Calculations on GeSi2H [P-3m1] with r²SCAN+rVV10 yield an E<sub>hull</sub> of 44 meV/atom, an E<sub>coh</sub> of 3.96 eV atom⁻¹ and a crystal density of 2.91 g cm⁻³.
With r²SCAN+rVV10, we obtain for trigonal CdS<sub>2</sub>O<sub>6</sub>F<sub>2</sub> [No. 147] an E<sub>hull</sub> of 0.0 meV/atom, an E<sub>coh</sub> of 4.05 eV atom⁻¹ and a crystal density of 3.29 g cm⁻³.
Calculations on cubic Cr<sub>2</sub>AuSe<sub>4</sub> [No. 227] with HSE yield an electronic density of states near the Fermi level (within about 0.4 eV) of 0.269 states/eV per atom, a spin polarisation in the vicinity of the Fermi level of 26.01 % and a highest spin moment of any atom of 3.150 Bohr magnetons.
With GGA-PBEsol, we obtain for tetragonal MgZr<sub>4</sub>Zn [No. 123] a lowest q = 0 optical phonon frequency ν<sub>opt</sub> (minus sign if imaginary) of 73.20 cm-1, a phonon-limited in-plane resistivity ρ<sub>ab</sub> at 300 K of 75.73 uOhm cm, a phonon resistivity ρ<sub>ph</sub> parallel to c at T = 300 K of 122.8 uOhm cm, an EPC constant λ of 0.799 and an electron mean free path at 300 K of 1.925 nm.
With GGA-PBEsol, we obtain for substitutional zirconium in Pd (substitution level 1/27) a ΔE<sub>sub</sub> of -4.07 eV.
With HSE, we obtain for Ni2InSe3 [P-3m1] a calculated band gap of 0.00 eV.
With DD-RSH-CAM, we obtain for O vacancy in KMgP3O9 [P-6c2] (site 12l at 0.07 0.41 0.12) (remark: further charges may be stable) a (2+/+) CTL above the VBM of 3.52 eV, a (2+/+) CTL below the CBM of 6.60 eV, a (+/0) CTL above the VBM of 3.77 eV and a (+/0) CTL below the CBM of 6.36 eV.
With HSE, we obtain for monoclinic CaAl<sub>2</sub>O<sub>4</sub> [No. 11] a cell volume per atom of 10.3 Å³ per atom. When CaAl2O4 (P21/c) is measured, the volume is 12.76 Å³/atom (diffraction).
Calculations on the (211) surface of ZnGa5TiN7 [P1] with r²SCAN yield a surface energy of 1.91 J/m^2.
With r²SCAN+U, we obtain for monoclinic Y<sub>2</sub>FeAlO<sub>6</sub> [No. 14] a max. atomic-sphere spin moment m<sub>s</sub> of 3.99 Bohr magnetons and a total energy of the lowest non-AM ordering minus that of the lowest AM ordering of -0.9 meV per magnetic atom.
Calculations on AgCu2MnS4 [I-42m] (at 300 K) with r²SCAN (remark: metallic, and in good metals electrons carry most of the heat; the lattice part leaves out scattering by electrons, so may be too high) yield an a-axis phonon thermal conductivity κ<sub>ph</sub> of 1.7 W/mK, a lattice thermal conductivity κ<sub>l</sub> in the b direction of 1.7 W/mK and a phonon thermal conductivity parallel to c of 1.1 W/mK.
Calculations on tetragonal W<sub>2</sub>FeB<sub>2</sub> [No. 127] with PBEsol+DMFT yield a highest long-lived on-site d-electron moment in the paramagnetic (PM) phase of 1.379 Bohr magnetons and a largest instantaneous d-shell moment m<sub>inst</sub> of 2.068 Bohr magnetons.
With r²SCAN+rVV10 with HSE06 band edges, we obtain for P42/mnm Bi2MgO6(110) on F-43m GaAs(110) a valence band discontinuity ΔE<sub>v</sub> (positive if higher in the film) of -1.47 eV and a conduction band discontinuity ΔE<sub>c</sub> (positive if higher in the film) of -1.70 eV.
Calculations on orthorhombic Ca<sub>2</sub>AgPaS<sub>5</sub> [No. 36] with r²SCAN+rVV10 yield a V<sub>zz</sub>(Ag) of -7.14 ×10²¹ V/m², an asymmetry parameter η of the Ag EFG tensor of 0.17, a V<sub>zz</sub>(Pa) of 25.0 ×10²¹ V/m² and an asymmetry parameter η of the Pa EFG tensor of 0.03.
With r²SCAN shifted to the HSE06 gap + SOC, we obtain for Cs2BiInBr6 [P21/c] a real part of the refractive index for E ∥ a at 589 nm of 2.02, a refractive index for 589 nm light polarised parallel to the b-axis of 2.13 and a n(589 nm, E ⊥ ab) of 2.45.
Calculations on triclinic Th<sub>9</sub>PaO<sub>20</sub> [No. 2] with r²SCAN yield a mean net atomic charge of Th from Bader analysis of 2.77 e, a mean net atomic charge of Pa from Bader analysis of 2.72 e and a mean net atomic charge of O from Bader analysis of -1.38 e.
With r²SCAN, we obtain for In2WN4 [Pmn21] (no spin) a cell volume per atom of 16.8 Å³ per atom.
With r²SCAN+rVV10, we obtain for tetragonal Sn(100) deposited on cubic DyNiSb(110) a shortest distance across the interface of 2.59 Å and an interfacial dipole energy of 0.31 eV.
Calculations on BaRh2Sb [R-3m] with SG4 yield a lowest q = 0 optical phonon frequency ν<sub>opt</sub> (minus sign if imaginary) of 59.23 cm-1.
With r²SCAN+rVV10, we obtain for amorphous 55.1Al<sub>2</sub>O<sub>3</sub>–31.8Li<sub>2</sub>O–13.1SiO<sub>2</sub> (mol%) (remark: a learned potential made the glass) a volumetric mass density of 2.63 g cm⁻³.
With r²SCAN with HSE06 band edges, we obtain for a phosphorus dopant on a carbon site in monoclinic Y<sub>4</sub>C<sub>7</sub> [No. 14] (2a position with (x, y, z) = (0, 0, 0)) (remark: Its formation energy is below zero at every Fermi level, so either the crystal takes up this defect in bulk, or a competing phase that would limit it isn't listed) a (+/0) CTL above the VBM of 0.30 eV and a (+/0) CTL below the CBM of 0.00 eV.
Calculations on Ba2Ta3WO12 [R-3m] with r²SCAN+U yield a T<sub>N</sub> of 3.2 K, a T<sub>MFA</sub> of 4.4 K, a Curie-Weiss temperature θ<sub>CW</sub> of -4.4 K, an energy width of the spin-wave spectrum of 2.3 meV, a maximum spin wave speed c<sub>max</sub> of 2.0 km s⁻¹ and a minimum magnon velocity v<sub>min</sub> of 1.0 km s⁻¹.
With r²SCAN, we obtain for Hf3ZnO [Cmcm] an absolute value of eQV_zz/h at the oxygen nucleus of 0.755 MHz and a highest NQR transition frequency for O of 0.210 MHz.
Calculations on TaNb2Au6Ga3 [Cmmm] with GGA-PBEsol yield a lowest q = 0 optical phonon frequency ν<sub>opt</sub> (minus sign if imaginary) of 59.82 cm-1.
With r²SCAN+rVV10, we obtain for Pb6As2PI3 [C2/m] a V<sub>zz</sub>(As) of -5.24 ×10²¹ V/m², an asymmetry parameter η of the As EFG tensor of 0.00, an absolute value of eQV_zz/h at the arsenic nucleus of 39.4 MHz, a highest NQR transition frequency for As of 19.7 MHz, a V<sub>zz</sub>(P) of -1.74 ×10²¹ V/m² and an asymmetry parameter η of the P EFG tensor of 0.02.
With EV93, we obtain for FeBr2 [C2/m] (remark: not the ground state) a net magnetization of 0.00 μB per atom. Measurements on FeBr2 (P-3m1) find a saturation moment per atom of 1.416 μB (in a saturating field, 4.2 K, magnetization above the metamagnetic transition at 3.15 T).
With HSE06, with r²SCAN's spin-orbit correction, we obtain for tetragonal PdSe [No. 135] a calculated absorber band gap in the cell of 0.89 eV. In the lab, PdSe (B34, P42/m) shows a band gap of 0.2 eV (polycrystal, thermal gap, n-type).
With r²SCAN+SOC, we obtain for a neutral germanium monovacancy (site 2 of 2) in orthorhombic Sr<sub>2</sub>AuGe<sub>3</sub> [No. 69] (24 atoms/cell) an electronic density of states near the Fermi level (within about 0.4 eV) of 0.302 states/eV per atom.
Calculations on MgMn5Cr(PO4)6 [P1] with HSE yield a calculated smallest direct gap of 2.53 eV.
Calculations on orthorhombic CuCoSnS<sub>4</sub> [No. 74] with r²SCAN yield a CBM effective mass of 0.71 m_0.
Calculations on CdAl2Te2Se2 [C2] with r²SCAN yield a calculated band gap of 2.08 eV.
Calculations on calcium on the germanium site in monoclinic CaGe<sub>4</sub>O<sub>9</sub> [No. 5] (Wyckoff 4c, x = 0.22, y = 0.29, z = 0.32, in the chemical potential limit that most favors the defect) with r²SCAN with HSE06 band edges (remark: further charges may be stable) yield a defect formation energy of the +2 charge state for E<sub>F</sub> at the valence band edge of 2.79 eV, a defect formation energy of the +1 charge state for E<sub>F</sub> at the valence band edge of 3.92 eV, a defect formation energy of the 0 charge state for E<sub>F</sub> at the valence band edge of 5.75 eV, a defect formation energy of the -1 charge state for E<sub>F</sub> at the valence band edge of 7.40 eV and a defect formation energy of the -2 charge state for E<sub>F</sub> at the valence band edge of 9.48 eV.